Simulation summary

crystal, space group, system, functional, remark, result, expt.
CsNa₂GaF₆, R3, -, r2SCAN, -, EFG V_zz (Cs) 12.7 ×10²¹ V/m²; η_Q(Cs) 0.00; magnitude of the Cs quadrupole coupling constant 1.05 MHz; highest zero-field quadrupole resonance frequency of the Cs nuclei 0.225 MHz; EFG V_zz (Ga) -0.177 ×10²¹ V/m²; η_Q(Ga) 0.00, -
Y2RuNi, P4/mmm, -, r2SCAN+SOC, -, N(E) within ~0.4 eV of E_F 0.445 states/eV per atom, -
rock-salt EuTe, -, -, r2SCAN+D3, -, cell volume per atom 34.5 Å³/atom, volume = 35.68 Å³/atom (diffraction)
PdAgAu₁₄, Amm2, -, r2SCAN, -, Pd 4d partial density of states at the Fermi level per eV per Pd atom 0.39; Ag 4d partial density of states at the Fermi level per eV per Ag atom 0.060; Au 5d partial density of states at the Fermi level per eV per Au atom 0.11, -
Sc₂ZrN₃, P-3m1, -, r2SCAN, -, solar absorptivity of the opaque material 44 %; luminous transmittance T_lum for a 10 nm thin film 92 %; hyperbolic spectral bandwidth Δ(ħω) 0.09 eV; mean imaginary part of the interband dielectric function from 800 to 2500 nm 14, -
Mg₂HgCdS₄, I-42m, -, r2SCAN, -, high-frequency dielectric constant 5.02; vibrational part of the static dielectric constant 4.32; real part of the refractive index 2.24; birefringence δ 0.029; below-gap reflectance 0.146; electronic polarizability 26.4 Å³ per formula unit, -
Tl₃ZnMn₂F₉, P-3m1, -, HSE06, -, calculated VBM–CBM gap 4.54 eV, -
C8H6CdClN3O3S, P21, -, r2SCAN+rVV10, -, C46 0.4 GPa, -
Ta₂Nb₂Pt, Cm, "+3.6% uniaxial strain along [010], other dimensions held", PBEsol, without LO-TO splitting, highest-frequency Γ mode without LO–TO splitting 227 cm^-1, -
YNi₃ZnAl, P2/m, -, r2SCAN, -, G-modulus 64.9 GPa; Young's modulus 168 GPa; Poisson coefficient 0.29; ρ_calc 6.81 g/cc; bulk modulus of elasticity 134 GPa; universal elastic anisotropy index 0.11, -
ZrNi2, Cmcm, -, r2SCAN, -, hyperbolic spectral bandwidth Δ(ħω) 0.00 eV; mean imaginary part of the interband dielectric function from 800 to 2500 nm 49, -
Ag₂CdSiSe₂S₂, C2, "S vacancy (V_S), in the growth that favours it most", r2SCAN with HSE06 band edges, -, defect formation energy at the valence band maximum (q = +2) 0.99 eV; defect formation energy at the valence band maximum (q = +1) 1.92 eV; defect formation energy at the valence band maximum (q = 0) 1.63 eV; defect formation energy at the valence band maximum (q = -1) 3.14 eV; defect formation energy at the valence band maximum (q = -2) 5.00 eV, -
ThGe, P63/mmc, (0001) surface, r2SCAN, -, γ_surf 0.82 J/m2, -
La₂RuIr₃, P6₃/mmc, -, r2SCAN, -, C11 279 GPa; C12 133 GPa; C13 127 GPa; C33 262 GPa; C44 41.1 GPa, -
KMgRhH₆, F-43m, -, MACE-MPA-0 (machine-learned potential), without LO-TO splitting, highest-frequency Γ mode without LO–TO splitting 1866 cm^-1, -
Ag4SnTe5, I4/m, -, r2SCAN+rVV10, -, number of 4d electrons per silver atom in filled states 9.8; Ag 4d-band center vs. E_F (occupied states) -4.46 eV; number of 5s electrons per tin atom in filled states 1.6; Sn 5s-band center vs. E_F (occupied states) -7.06 eV; number of 5p electrons per tin atom in filled states 2.2; number of 5s electrons per tellurium atom in filled states 1.8, -
Cs₂MgBr₄, P2₁/m, -, r2SCAN+rVV10, -, E_hull 30 meV atom⁻¹; cohesion energy 3.25 eV atom⁻¹; ρ_calc 3.78 g/cc, -
SrBiO₂Br, P2₁/m, "(010) surface plane, 8.5 Å film", r2SCAN+D3(BJ)-ATM, -, γ_surf 0.59 J/m2, -
SrAgSb, P6₃/mmc, -, r2SCAN+rVV10, -, EFG V_zz (Sb) -12.6 ×10²¹ V/m²; η_Q(Sb) 0.00; magnitude of the Sb quadrupole coupling constant 166 MHz; highest zero-field quadrupole resonance frequency of the Sb nuclei 49.7 MHz, -
Na2CrSe3, C2/m, -, r2SCAN, -, average atomic basin volume of sodium from Bader analysis 9.4 Å^3; average atomic basin volume of chromium from Bader analysis 10.7 Å^3; average atomic basin volume of selenium from Bader analysis 33.9 Å^3, -
K₃BP₂, C2/c, conduction electrons, HSE06+SOC, -, Seebeck coefficient at 900 K and a carrier concentration of 1e+18 cm⁻³ -690 μV K⁻¹; Seebeck coefficient at 900 K and a carrier concentration of 1e+19 cm⁻³ -492 μV K⁻¹; Seebeck coefficient at 900 K and a carrier concentration of 1e+20 cm⁻³ -296 μV K⁻¹; Seebeck coefficient at 900 K and a carrier concentration of 1e+21 cm⁻³ -110 μV K⁻¹, -
MgZn₂P₂, P-3m1, -, HSE06+SOC, -, intrinsic a-axis conductivity per unit relaxation time (σ_a/τ) at T = 600 K 8.2e-05 ×10¹⁸ per Ω m s; intrinsic a-axis conductivity per unit relaxation time (σ_a/τ) at T = 900 K 0.0086 ×10¹⁸ per Ω m s; undoped conductivity σ along lattice vector c divided by scattering time τ at 600 K 8e-05 ×10¹⁸ per Ω m s; undoped conductivity σ along lattice vector c divided by scattering time τ at 900 K 0.0075 ×10¹⁸ per Ω m s, -
interface between amorphous SiO₂ and 4H-SiC, -, -, r2SCAN with hybrid band edges, a learned potential made the glass, valence band step from the insulator to the semiconductor 3.523 eV, "the interface of SiO2 with SiC (4H): valence band offset = 2.9 eV (SiC's edge is the higher, (0001) face, internal photoemission)"
Ni₂Cu, P2/m, -, r2SCAN, doubtful: it includes the strain energy of another functional's geometry, heat of formation 0.05 eV atom⁻¹, -
P-3m1 MgCl2(0001) on R-3m NiCl2(0001), -, -, r2SCAN+rVV10, -, work of interfacial separation 0.230 J/m2; minimum distance across the interface d_min 3.72 Å; dipole potential step across the interface 0.0150 eV, -
Ba6Mo3O14, P3, -, HSE06, -, max abs(m) in Mo atomic spheres 1.06 Bohr magnetons, -
ZrAsSe, P4/nmm, -, r2SCAN, -, interband contribution to ε_2 at 3 eV 16; interband contribution to ε_2 at 5 eV 14, -
SiAsS, P-1, -, r2SCAN+rVV10, -, number of 3p electrons per silicon atom in filled states 2.3; number of 4s electrons per arsenic atom in filled states 1.7; centre of gravity of the occupied As 4s states with respect to the top of the valence band -10.04 eV; number of 4p electrons per arsenic atom in filled states 3.4; centre of gravity of the occupied As 4p states with respect to the top of the valence band -2.95 eV; number of 3p electrons per sulfur atom in filled states 4.6, -
Sr₃Pd₂Au₂Si₄, Immm, -, r2SCAN, -, DOS(E_F) (with SOC) 0.46 per eV per atom, -
Pb(XeF₂)₃(PF₆)₂, C2/m, -, r2SCAN+rVV10 shifted to the HSE06 gap, -, index of refraction for b-polarized light (589 nm) 1.60; refractive index n for 589 nm light polarised at 25° to the c axis 1.60; refractive index at 589 nm in a direction 15° from the a axis 1.73, -
Cs₂PdSe₈, I4₁/acd, -, HSE06, -, calculated VBM–CBM gap 2.05 eV, -
As2O3, C2, -, r2SCAN+SOC, -, r²SCAN energy gap with spin-orbit interaction 3.72 eV, As2O3 (phase not stated): band gap = 4.0 eV